According to r2SCAN+rVV10, FK2NbO3 (space group I4mm) has a heat of formation of -2.87 eV/atom.
According to PBE, the (1 1 2) facet of Ga4Sr (space group I4/mmm) has a specific surface energy of 0.57 J m⁻².
At the r2SCAN+rVV10 level, BiO4Pd3 (space group Pm-3n) shows a bulk elastic modulus of 191 GPa.
According to r2SCAN+rVV10, La2RuI2 (space group P-3m1) has a magnetic moment of 0.00 Bohr magnetons per atom.
According to PBE, Cs6InSb3 (space group P21/m) has a magnetic moment of 0.00 Bohr magnetons per atom.
At the AM05 level, zinc-blende CSi (under 5 GPa) (remark: without LO-TO splitting) shows a highest-frequency Γ mode without LO–TO splitting of 808 cm-1. When CSi (3C (zinc blende), F-43m) at ambient pressure is measured, the highest zone-centre phonon is 797.5 cm⁻¹ (292 K, FTIR reflectance).
At the r2SCAN+rVV10 level, Na4CaBi2 (space group R-3m) shows a magnetic moment of 0.00 Bohr magnetons per atom.
According to r2SCAN+U, HO5V4 (space group P1) has a heat of formation of -2.07 eV/atom.
According to r2SCAN linear response, AuF7V (space group P1) has an energy width of the spin-wave dispersion from a linear-response (LR) calculation of 402 meV, a paramagnetic Curie temperature θp from linear-response theory of -234 K and a magnon velocity vm calculated by the linear-response method of 264.2 km s⁻¹.
According to r2SCAN, LiO6ReSr2 (space group I4/m) has a theoretical density of 6.33 g/cm^3 and an atomization energy per atom of 5.55 eV/atom.
At the r2SCAN level, CN2Ni (space group P63/mmc) shows a theoretical density of 4.18 g/cm^3, a decomposition energy (negative if stable) of 48 meV/atom and an atomization energy per atom of 5.42 eV/atom.
At the r2SCAN level, CoNi (space group P63/mmc) shows a shear modulus of 95 GPa. Experimentally, CoNi (fcc, Fm-3m) has a shear modulus of 69.6 GPa.
According to PBE, Ca2Ni6Cu (space group R-3m) has a theoretical density of 6.31 g/cm^3, a decomposition energy (negative if stable) of -1 meV/atom, an atomization energy per atom of 4.14 eV/atom and a DOS(EF) of 0.86 per eV per atom.
According to r2SCAN+rVV10, ordered Sn1.8Si3.2O6S4 (space group Cm) has a heat of formation of -2.00 eV/atom.
According to PBEsol+DMFT at 600 K with a fixed double counting, Co3CuSe4 (space group I-42m) (double counting: fixed, kelvin: 600) has a DMFT magnetic-ion character of the band-edge states (lesser of the two edge values, 0 if there is no gap or a broad band defines it) of 0.0 % and a mean persistent Co moment (DMFT) of 1.3 μ_B.
According to HSE03, AsFeNb (space group F-43m) has a calculated Eg^dir of 2.099 eV.
According to VASP (HSE06 on PBE+U geometries), Al8Ga28N36 doped with strontium has a defect energy level relative to the valence band maximum of 1.180 eV, a hole-capture barrier energy of 0.235 eV, a T_peak (DLTS) of 563 K and a PL energy of 2.01 eV.
At the r2SCAN level, AlAuGa (space group F-43m) (1/1 superlattice) shows an electron-phonon resistivity at 300 K of 7.3 micro-ohm cm.
At the r2SCAN level, φ-AgIn2 (space group I4/mcm) shows a lowest optical phonon frequency at Γ (imaginary shown as negative) of 45.68 cm-1, a phonon resistivity ρph perpendicular to c at T = 300 K of 13.07 micro-ohm cm, a c-axis electron-phonon resistivity at 300 K of 15.41 micro-ohm cm, an electron-phonon coupling constant λ of 0.827 and an electronic mean free path ℓ at 300 K of 7.536 nm.
At the PBE level, HSU (space group P63/mmc) shows a magnetic moment of 0.00 Bohr magnetons per atom.
At the PBE level, CN2Nb2W (space group P-6m2) shows a heat of formation of -0.70 eV/atom.
According to r2SCAN+rVV10, Ca2NTl9 (space group P-3m1) has a spin polarization P of the electric current (P < 0 for minority spin) of 0.0 %, an RMS Fermi velocity vF,rms of 6.81 10⁵ m/s, a minimum plasma energy ħω_p over all directions of 1.46 eV, a ρ0λ of 20.3 10⁻¹⁶ Ω m², a best-axis resistivity scaling figure of merit ρ0 × λ of 14.4 10⁻¹⁶ Ω m² and a (ρλ)_max (worst axis) of 104.9 10⁻¹⁶ Ω m².
At the r2SCAN level, FeNiSe2 (space group P-4m2) (remark: not the ground state) shows a magnetic moment of 0.82 Bohr magnetons per atom.
At the r2SCAN level, SrCd2P2 (space group P-3m1) shows an electron DOS mass of 0.19 m₀, an electron effective mass in the lightest direction of 0.13 m₀, an electron effective mass in the heaviest direction of 0.51 m₀, an energy separation to the next conduction band at the CBM of 0.11 eV, a valence-band DOS effective mass of 0.81 m₀ and an effective hole mass mh* along the direction of smallest mass of 0.36 m₀.